Q: What does DFT-HSE06 give for MnGa2Cl8 (space group Pc)?
A: The max. abs. magnetic moment per Mn atom (within atomic spheres) is 4.50 Bohr magnetons.

Task: estimate the DFT-HSE06 result for Sr3Mn2MoO9 (space group P-3m1).
Answer: max. abs. magnetic moment per Mn atom (within atomic spheres) 3.47 Bohr magnetons

Task: estimate the DFT-HSE06 result for CrPO4 (space group Pnma).
Answer: max. abs. magnetic moment per Cr atom (within atomic spheres) 2.42 Bohr magnetons
In the lab, CrPO4 (Cmcm) shows an ordered moment of 2.55 μB (for Cr, give or take 0.1, at 5 K, by neutron diffraction, on a powder).

Q: What does DFT-HSE06 give for Mg4Mn5Te3O18 (space group C2/c)?
A: The max. abs. magnetic moment per Mn atom (within atomic spheres) is 4.13 Bohr magnetons.

Q: What does DFT-HSE06 give for CuFeI2Cl2 (space group P1)?
A: The max. abs. magnetic moment per Fe atom (within atomic spheres) is 3.82 Bohr magnetons, the max. abs. magnetic moment per Cl atom (within atomic spheres) is 0.12 Bohr magnetons and the max. abs. magnetic moment per I atom (within atomic spheres) is 0.12 Bohr magnetons.

Q: What does DFT-HSE06 give for NaAg2ICl8 (space group P2/m)?
A: The max. abs. magnetic moment per Ag atom (within atomic spheres) is 0.41 Bohr magnetons and the max. abs. magnetic moment per Cl atom (within atomic spheres) is 0.26 Bohr magnetons.

Q: What does DFT-HSE06 give for SrCo3(P2O7)2 (space group P2_1/c)?
A: The max. abs. magnetic moment per Co atom (within atomic spheres) is 2.66 Bohr magnetons.

Q: What does DFT-HSE06 give for Fe2VO3(PO4) (space group Cm)?
A: The max. abs. magnetic moment per Fe atom (within atomic spheres) is 3.45 Bohr magnetons and the max. abs. magnetic moment per V atom (within atomic spheres) is 0.11 Bohr magnetons.

Task: estimate the DFT-HSE06 result for Tl2HgVCl6 (space group I4/m).
Answer: max. abs. magnetic moment per V atom (within atomic spheres) 2.48 Bohr magnetons

Q: What does DFT-HSE06 give for Rb4MnF6 (space group R-3c)?
A: The max. abs. magnetic moment per Mn atom (within atomic spheres) is 4.29 Bohr magnetons.

Task: estimate the DFT-HSE06 result for Rb2YMg3F12 (space group R-3m).
Answer: max. abs. magnetic moment per F atom (within atomic spheres) 0.16 Bohr magnetons